Simulation summary

compound & space group & system & method & remark & result & measured \\
\hline
V4Co2Ir3 & C2/m & - & r2SCAN & - & total magnetic moment per atom 0.00 μB/atom & - \\
hexagonal YNi₂In₃ & P6/mmm & - & r2SCAN & - & N(E_F) 0.51 per eV per atom & - \\
2H-WSe2 & P63/mmc & interstitial H next to interstitial H & r2SCAN & - & (2+/0) defect level above the top of the valence band -0.07 eV & - \\
trigonal SrCaMg₂Sn₂ & P-3m1 & - & HSE06 & - & theoretical band-gap energy (incl. SOC) 0.00 eV & - \\
tetragonal Ag₃Au₄Al & P4/mmm & - & r2SCAN & - & reflectance (λ = 450 nm) 68 %; reflectance (λ = 550 nm) 83 %; reflectance (λ = 633 nm) 82 %; reflectance (λ = 650 nm) 82 % & - \\
tetragonal In₉GaSn₂ & P4/mmm & neutral antisite Sn on the In sublattice (Sn(In)) (site 2 of 4), 24-atom supercell, referenced to the pure elements & HSE06 & doubtful: it includes the strain energy of another functional's geometry & E_form 0.12 eV & - \\
a-Se₀.₇₆Ga₀.₂₄ & - & - & r²SCAN+rVV10 & a learned potential made the glass & harmonic phonon specific heat at 500 K 0.319 J/g·K; harmonic phonon specific heat at 600 K 0.321 J/g·K & - \\
orthorhombic Sr₂InGaSe₅ & Cmc2₁ & - & r²SCAN+rVV10 & - & average Bader volume of Sr 19.3 Å³; average Bader volume of In 17.5 Å³; average Bader volume of Ga 14.2 Å³; average Bader volume of Se 33.1 Å³ & - \\
tetragonal Ti₃Cu₄ & I4/mmm & - & LDA & - & mean density of states in a window of roughly ±0.2 eV centred on E_F 0.632 states/eV per atom; near-E_F spin polarization -0.32 %; maximum site-projected spin moment 0.118 μ_B & ordered moment 0.17 μB (single crystal, for Ti, 5 K, single-crystal neutron diffraction) \\
BaNbF6 & R-3m & - & r2SCAN & - & Nb NQCC (absolute value) 105 MHz; highest nuclear quadrupole resonance frequency of niobium 17.6 MHz; electric field gradient V_zz at F 5.50 ×10²¹ V/m²; asymmetry parameter η of the F EFG tensor 0.49 & - \\
Rb2NpO4 & I4/mmm & - & r²SCAN+U & - & total magnetic moment per atom 0.00 μB/atom & - \\
tetragonal Cs₃Cd₂Br₂Cl₅ & I4/mmm & - & r²SCAN with spin–orbit coupling & - & valence-band spin splitting Δ_v 0.00 meV; linear spin-splitting coefficient for holes 0.00 eV Å; conduction-band spin splitting 0.00 meV; conduction-band spin-splitting coefficient α 0.00 eV Å & - \\
monoclinic SrAg₂NiF₆ & P2₁/c & (001) surface plane, terminated by F over 2 Ag, from the bulk band edges & HSE06 & - & surface IP 7.46 eV & - \\
monoclinic NaHP₂O₆ & C2/c & - & HSE06 & - & theoretical lowest direct bandgap 7.37 eV; theoretical band-gap energy (incl. SOC) 7.35 eV & - \\
trigonal SrRu₂O₆ & P-31m & - & r²SCAN shifted to the HSE06 gap & - & theoretical offset of the absorption onset above the band gap 0.13 eV; lowest photon energy with direct absorption coefficient α_dir ≥ 10 μm⁻¹ 2.72 eV; α_dir(589 nm) 0.00 per μm; ideal solar cell efficiency for a 0.5 μm thick absorber with direct absorption only 12.1 % & - \\
hexagonal Ti₄C₂SbSe & P-6m2 & - & r2SCAN & - & bulk modulus B_0 158 GPa & - \\
trigonal VTi₂Si₂C₅ & P3m1 & biaxial ε_∥ = +1.5%, (11-20) plane & HSE06 & doubtful: the cells may be in different spin or electronic states, so their differences needn't come from the stated change & total magnetic moment per atom 0.10 μB/atom & - \\
tetragonal CuInSe₂(110)/cubic CuI(110) stack & - & - & r²SCAN+rVV10 with dielectric-dependent hybrid r²SCAN band edges & not checked against measurements & barrier height for holes going from CuInSe₂ to CuI 0.20 eV; barrier height for electrons going from CuI to CuInSe₂ -1.97 eV & - \\
rhombohedral La₈Ir₃PdTe₄ & R-3m & - & r²SCAN+rVV10 & - & per-atom electron population of the occupied La(5d) states 2.0; DOS-weighted average of E − E_F over occupied La 5d states -2.67 eV; per-atom electron population of the occupied La(4f) states 0.2; DOS-weighted average of E − E_F over occupied La 4f states -2.23 eV; per-atom electron population of the occupied Ir(5d) states 8.1; DOS-weighted average of E − E_F over occupied Ir 5d states -2.50 eV & - \\
tetragonal MnRh₅In₄ & P4/mmm & (110) surface plane, t_film = 6.7 Å & PBEsol & - & mean NN distance 2.648 angstrom; vertical distance between the film's topmost and bottommost nuclei 4.800 angstrom; minimum interatomic distance 2.482 angstrom & - \\
BiCdS2Cl & Pnma & - & r2SCAN & - & Pugh's ratio B/G 2.14; compressional wave velocity 3.42 km/s; shear wave velocity 1.84 km/s; average speed of sound 2.05 km/s; characteristic Debye temperature Θ 211 K; minimum lattice thermal conductivity 0.47 W/(m K) & - \\
a-Hf₀.₆₃Si₀.₂₇Ta₀.₁O₂.₀₅ & - & - & r²SCAN+rVV10 & a learned potential made the glass; this method failed its lab check; its conductivities tend to be low & harmonic Allen-Feldman heat conductivity at 300 K 0.655 W/(m K); thermal diffusivity (300 K) 0.290 mm²/s & - \\
tetragonal Ni₆AlSi & P4/mmm & - & r2SCAN & - & CIELAB lightness L* 86; CIE a* -1; b* coordinate in CIELAB colour space 2; CIELAB chroma 3 & - \\
monoclinic NaAl(PO₄)F & C2/c & - & HSE06 & - & theoretical E_g 7.75 eV & - \\